With PBEsol, we obtain for the neutral point defect Va_Ta (site 2 of 2) in hexagonal B8 Mg1 Ta3 (P6/mmm, hexagonal) (48-atom cell) a density of states N(E) averaged over approximately E_F ± 0.4 eV of 0.239 states/eV per atom.
With r2SCAN+rVV10, we obtain for monoclinic Na1 Np1 Sr2 Te4 (P2/m, monoclinic) an electron effective mass along b of 0.25 m_0, a m_e* along [101] of 0.35 m_0 and a m_e* along [10−1] of 3.7 m_0.
Calculations on CuZn2Ga (Pmm2) with r2SCAN+rVV10 yield an enthalpy of formation of -0.01 eV/atom.
With r2SCAN+D4, we obtain for monoclinic Au1 Ga1 O8 Se2 (C2/m, monoclinic) a static ε_r of 6.6.
With HSE06, we obtain for monoclinic Sc2 Se3 Te1 (Cm, monoclinic) an average volume per atom of 22.9 Å³ per atom.
Calculations on hexagonal F1 Mn3 O12 Sr5 (P6_3/m, hexagonal) with r2SCAN+U yield an average volume per atom of 15.1 Å³ per atom.
With r²SCAN, we obtain for tetragonal Ir1 Si2 Zr2 (P4/mbm, tetragonal) a plasma frequency along the a axis of 1.7 eV and a plasma frequency ω_p along c of 3.1 eV.
Calculations on orthorhombic Cs2 Pt1 Se2 (Immm, orthorhombic) with r2SCAN+rVV10 shifted to the HSE06 gap yield a calculated onset–gap separation (E_onset − E_gap) of 0.64 eV, a direct absorption edge (α = 10 μm⁻¹) of 3.23 eV, a direct absorption coefficient at 589 nm of 0.00 per μm and a theoretical maximum power conversion efficiency of a 0.5 μm thick solar cell from direct absorption of 7.4 %.
With r2SCAN+U, we obtain for CoVO4 (C2/m) a Co RMS displacement per axis at 0 K of 0.032 Å, a V RMS displacement per axis at 0 K of 0.035 Å and an O RMS displacement per axis at 0 K of 0.053 Å.
Calculations on orthorhombic S1 Te4 Zn5 (Imm2, orthorhombic) (at 300 K) with r2SCAN+rVV10 yield a wavenumber below which modes carry 50% of the heat in a polycrystal with 100 nm grains of 46 cm^-1 and a wavenumber below which modes carry 90% of the heat in a polycrystal with 100 nm grains of 93 cm^-1.
Measurements on Bi2Se3 (tetradymite, R-3m) find a band gap of 0.27 eV (298 K). Measurements on Bi2Se3 (trigonal layered, R-3m) find a band gap of 0.2 eV (optical measurement). Calculations on Bi2Se3 (P21/m) with HSE06 yield a calculated min. direct gap of 1.21 eV, a calculated E_g^SOC of 0.61 eV and a calculated SOC-corrected minimum direct gap of 0.63 eV.
With r2SCAN+rVV10, we obtain for orthorhombic Co1 K1 Se3 U1 (Cmcm, orthorhombic) (at 300 K) a phonon frequency at which cumulative κ_lat reaches 50% of the total of 40 cm^-1 and a phonon frequency at which cumulative κ_lat reaches 90% of the total of 110 cm^-1.
With r²SCAN, we obtain for tetragonal Ce1 Ni1 P2 (I-4m2, tetragonal) an occupied P 3p band centre relative to E_F of -3.79 eV.
With r²SCAN, we obtain for tetragonal B1 N2 Sc1 (I-42d, tetragonal) a G of 123 GPa and a tensile modulus of 315 GPa.
Calculations on monoclinic Br2 O5 Sb4 (P2_1/c, monoclinic) with r2SCAN+rVV10 yield an E_hull of 0.0 meV atom⁻¹, an energy of cohesion of 3.88 eV/atom, a density ρ of 5.34 g/cm³ and a heat of formation with spin-orbit effects included of -1.285 eV/atom.
With r2SCAN + SOC, we obtain for cubic Co1 Fe1 Ga1 Ti1 (F-43m, cubic) (remark: The undoped crystal's own electrons and holes change the coefficient by 10 μV/K or more up to 10¹⁹ per cm³ at 300 K, up to 10²⁰ at 600 K and up to 10²⁰ at 900 K, and the second set's often at heavier doping and lower temperature too. Those values hang on the gap, and on giving electrons and holes the same relaxation time. HSE06 gives these bands a gap of 1.01 eV) a thermoelectric power of the undoped crystal at 300 K of 39 μV/K, a thermoelectric power of the undoped crystal at 600 K of 29 μV/K and a thermoelectric power of the undoped crystal at 900 K of 25 μV/K.